DFT results

rhombohedral Sr2Ag15Zn2 (R-3m) / r²SCAN / E above hull: 43 meV atom⁻¹ / atomization energy per atom: 2.70 eV per atom / Fermi-level density of states: 0.33 per eV per atom / bare electronic specific heat coefficient γ: 14.8 mJ/(mol K²) / density: 8.46 g/cm³
orthorhombic PdRhVS4 (Imma) / r²SCAN / E above hull: 87 meV atom⁻¹ / atomization energy per atom: 4.43 eV per atom / Fermi-level density of states: 0.69 per eV per atom / bare electronic specific heat coefficient γ: 11.41 mJ/(mol K²) / density: 5.26 g/cm³
Mg3Rh2Cu (P4/mmm) / r²SCAN / E above hull: 29 meV atom⁻¹ / atomization energy per atom: 3.69 eV per atom / Fermi-level density of states: 0.32 per eV per atom / bare electronic specific heat coefficient γ: 4.56 mJ/(mol K²) / density: 6.37 g/cm³
trigonal Nb3Mn8Ga (P3m1) / r²SCAN / E above hull: 66 meV atom⁻¹ / atomization energy per atom: 4.04 eV per atom / Fermi-level density of states: 0.76 per eV per atom / bare electronic specific heat coefficient γ: 21.6 mJ/(mol K²) / density: 7.62 g/cm³
hexagonal BaAuZn (P6_3/mmc) / r²SCAN / E above hull: 0.0 meV atom⁻¹ / atomization energy per atom: 2.90 eV per atom / Fermi-level density of states: 0.71 per eV per atom / bare electronic specific heat coefficient γ: 5.01 mJ/(mol K²) / density: 7.94 g/cm³ / formation energy with SOC: -0.600 eV per atom
Sr4YS5 (I4/m) / r²SCAN+rVV10 / E above hull: 38 meV atom⁻¹ / atomization energy per atom: 5.17 eV per atom / Fermi-level density of states: 0.24 per eV per atom / bare electronic specific heat coefficient γ: 5.7 mJ/(mol K²) / density: 3.90 g/cm³
rhombohedral ordered MgTe0.75Se0.25 (R3m) / r²SCAN+rVV10 / phonon entropy at 50 K: 12.8 J/(mol K) / phonon entropy at 100 K: 29.4 J/(mol K) / phonon entropy at 200 K: 55.6 J/(mol K) / phonon entropy at 298 K: 73.6 J/(mol K) / phonon entropy at 600 K: 107.2 J/(mol K) / phonon entropy at 1000 K: 132.4 J/(mol K)
orthorhombic Pd2PtCu4 (Immm) / r²SCAN / E above hull: 106 meV atom⁻¹ / atomization energy per atom: 4.24 eV per atom / Fermi-level density of states: 0.36 per eV per atom / bare electronic specific heat coefficient γ: 6.02 mJ/(mol K²) / density: 11.62 g/cm³ / formation energy with SOC: -0.032 eV per atom
tetragonal MoZn2Al (P4/mmm) / PBEsol+DMFT / electronic heat capacity coefficient: 7.804 mJ/(mol K²)
tetragonal Mn4Ni15Al (P4/mmm) / r²SCAN / E above hull: 2 meV atom⁻¹ / atomization energy per atom: 4.56 eV per atom / Fermi-level density of states: 0.45 per eV per atom / bare electronic specific heat coefficient γ: 21.4 mJ/(mol K²) / density: 8.41 g/cm³
tetragonal Mg3BN3 (P4/mmm), at 10 GPa / LDA / S_298.15: 93.10 J/(mol K)
orthorhombic LaPdAu (Cmcm) / r²SCAN / E above hull: 40 meV atom⁻¹ / atomization energy per atom: 4.67 eV per atom / Fermi-level density of states: 0.43 per eV per atom / bare electronic specific heat coefficient γ: 3.03 mJ/(mol K²) / density: 10.63 g/cm³ / formation energy with SOC: -0.850 eV per atom
tetragonal LaIr4Ge2 (P4_2/mnm) / r²SCAN / E above hull: 40 meV atom⁻¹ / atomization energy per atom: 6.33 eV per atom / Fermi-level density of states: 0.41 per eV per atom / bare electronic specific heat coefficient γ: 6.79 mJ/(mol K²) / density: 14.65 g/cm³ / formation energy with SOC: -0.580 eV per atom
NiSi (Pmmn) / r²SCAN / E above hull: 61 meV atom⁻¹ / atomization energy per atom: 5.07 eV per atom / Fermi-level density of states: 0.25 per eV per atom / bare electronic specific heat coefficient γ: 1.18 mJ/(mol K²) / density: 6.37 g/cm³ [observed: NiSi (B31 (MnP type), Pnma): density = 5.86 g/cm³; NiSi (Pnma): Sommerfeld coefficient = 1.73 mJ/(mol K²)]
monoclinic Sr3Pd2Zn4 (C2/m) / r²SCAN / E above hull: 16 meV atom⁻¹ / atomization energy per atom: 2.61 eV per atom / Fermi-level density of states: 0.49 per eV per atom / bare electronic specific heat coefficient γ: 10.44 mJ/(mol K²) / density: 5.58 g/cm³
tetragonal BaIn2Sn2 (I4/mmm) / r²SCAN / E above hull: 16 meV atom⁻¹ / atomization energy per atom: 3.12 eV per atom / Fermi-level density of states: 0.31 per eV per atom / bare electronic specific heat coefficient γ: 3.70 mJ/(mol K²) / density: 6.38 g/cm³ / formation energy with SOC: -0.452 eV per atom
scheelite-type YAsO4 (I41/a) / r²SCAN / phonon entropy at 50 K: 4.2 J/(mol K) / phonon entropy at 100 K: 21.6 J/(mol K) / phonon entropy at 200 K: 64.8 J/(mol K) / phonon entropy at 298 K: 103.2 J/(mol K) / phonon entropy at 600 K: 190.2 J/(mol K) / phonon entropy at 1000 K: 261.6 J/(mol K)
tetragonal RaRu2As2 (I4/mmm) / r²SCAN / E above hull: 0.0 meV atom⁻¹ / atomization energy per atom: 4.71 eV per atom / Fermi-level density of states: 0.34 per eV per atom / bare electronic specific heat coefficient γ: 4.05 mJ/(mol K²) / density: 8.60 g/cm³ / formation energy with SOC: -0.750 eV per atom
hexagonal TiN (P6_3/mmc) / r²SCAN / S_298.15: 29.52 J/(mol K) [observed: TiN (NaCl type, Fm-3m): standard entropy = 7.24 cal/(mol K) (298 K)]
rhombohedral ordered MgHf0.5Ti0.5 (R3m) / r²SCAN / E above hull: 84 meV atom⁻¹ / atomization energy per atom: 3.54 eV per atom / Fermi-level density of states: 0.49 per eV per atom / bare electronic specific heat coefficient γ: 2.30 mJ/(mol K²) / density: 5.41 g/cm³ / formation energy with SOC: 0.074 eV per atom
orthorhombic Cr4CoNiB4 (Pmmm), +1% biaxial strain in the (100) plane / PBEsol+DMFT / electronic heat capacity coefficient: 23.72 mJ/(mol K²)
hexagonal Ti2Cu3Al (P6_3/mmc), (10-10) surface plane, 4.3 Å film / PBEsol+DMFT / electronic heat capacity coefficient: 41.880 mJ/(mol K²)
cubic LaRhSi (P2_13) / r²SCAN / phonon entropy at 50 K: 16.5 J/(mol K) / phonon entropy at 100 K: 43.2 J/(mol K) / phonon entropy at 200 K: 82.2 J/(mol K) / phonon entropy at 298 K: 108.9 J/(mol K) / phonon entropy at 600 K: 159.0 J/(mol K) / phonon entropy at 1000 K: 196.8 J/(mol K)
orthorhombic Ca2Co4B4ON (Cmmm) / PBEsol+DMFT / electronic heat capacity coefficient: 21.40 mJ/(mol K²)